[PBEsol] GaCdZn₆Ca₈ (Cmmm, no. 65): average volume per atom = 24.1 Å³ per atom
[r2SCAN] Sn₂Ca₃O₇ (Cmc2₁, no. 36): average volume per atom = 13.0 Å³ per atom
[r2SCAN] CrMnTiO₆ (P312, no. 149) (remark: not the ground state): average volume per atom = 9.6 Å³ per atom
[optB86b-vdW] ZnP₂ (P6₃/mmc, no. 194): average volume per atom = 16.0 Å³ per atom [experiment: ZnP2 (P41212): volume 19.99 Å³/atom (diffraction)]
[r2SCAN+U] WCoMg₂O₆ (P2₁/c, no. 14): average volume per atom = 10.3 Å³ per atom
[r2SCAN] OsNaCsO₄ (I-4, no. 82): average volume per atom = 23.3 Å³ per atom
[r2SCAN] Ba2Zn4In3Al (P-4m2): average volume per atom = 24.8 Å³ per atom
[MACE-MPA-0 (machine-learned potential)] FeGe2 (I4/mcm), at 3 GPa: average volume per atom = 14.2 Å³ per atom
[r2SCAN] Nb5Sb4 (I4/m): average volume per atom = 21.5 Å³ per atom [experiment: volume 21.02 Å³/atom (diffraction)]
[r2SCAN+rVV10] RbAuBr2 (R-3m): average volume per atom = 47.8 Å³ per atom
[r2SCAN] Zr₂Y₂O₇ (P-1, no. 2): average volume per atom = 13.0 Å³ per atom
[r2SCAN+rVV10] C₅H₄Br₂CuN (P2₁/c, no. 14): average volume per atom = 13.2 Å³ per atom [experiment: volume 13.69 Å³/atom (298 K, diffraction)]
[r2SCAN+rVV10] Hg3SbAsS3 (P21/c): average volume per atom = 25.1 Å³ per atom [experiment: volume 24.74 Å³/atom (diffraction)]
[r2SCAN] TaHfRb₂ON₃ (Pbca, no. 61): average volume per atom = 19.9 Å³ per atom
[r2SCAN] K₄H₃F (I4/mmm, no. 139), under 1.5 GPa pressure: average volume per atom = 19.9 Å³ per atom
[r2SCAN] Al₅Mn (P-62m, no. 189): average volume per atom = 14.9 Å³ per atom
[r2SCAN] WTiO₅ (C2/m, no. 12): average volume per atom = 13.0 Å³ per atom
[r2SCAN] IrFeMg₂Ge₂ (Ibam, no. 72): average volume per atom = 16.6 Å³ per atom
[r2SCAN+rVV10] RbSb2F7 (P21/c): average volume per atom = 17.0 Å³ per atom [experiment: volume 18.00 Å³/atom (diffraction)]
[r2SCAN] Al₄Cu₂Pt (C2/m, no. 12): average volume per atom = 14.0 Å³ per atom
[r2SCAN] Ca3Mn2Ni4As6 (I4/mmm): average volume per atom = 17.9 Å³ per atom
[PET-OMAD-S+D3(BJ) (machine-learned potential)] ordered Al₀.₈Ga₀.₂N (Immm, no. 71): average volume per atom = 8.3 Å³ per atom
[r2SCAN] Ni₁₃Co₂₀Tm₁₅ (F-43m, no. 216): average volume per atom = 14.5 Å³ per atom
[r2SCAN] Ca3Ag4Al7 (C2/m): average volume per atom = 20.0 Å³ per atom
[BEEF-vdW] InBPSb (P3m1, no. 156): average volume per atom = 22.5 Å³ per atom
[AM05] AuP3O8 (C2/m): average volume per atom = 13.5 Å³ per atom
[MACE-MPA-0 (machine-learned potential)] Fe₄As₃PSe₄ (P-1, no. 2), ordered P-1 structure with 40% unlike-atom pairs: average volume per atom = 15.4 Å³ per atom
[r2SCAN] Tl₄HgS₂ (P-1, no. 2): average volume per atom = 33.5 Å³ per atom
[r2SCAN] Ga₂Pt₈Ta (C2/m, no. 12): average volume per atom = 15.3 Å³ per atom
[LDA] rhombohedral graphite (C) (R-3m): average volume per atom = 8.4 Å³ per atom [experiment: volume 8.74 Å³/atom (diffraction)]
[r2SCAN] Mg(BF4)2 (I4/m): average volume per atom = 14.7 Å³ per atom
[r2SCAN+U] Li₂FeC₂O₆ (P2₁/c, no. 14): average volume per atom = 12.9 Å³ per atom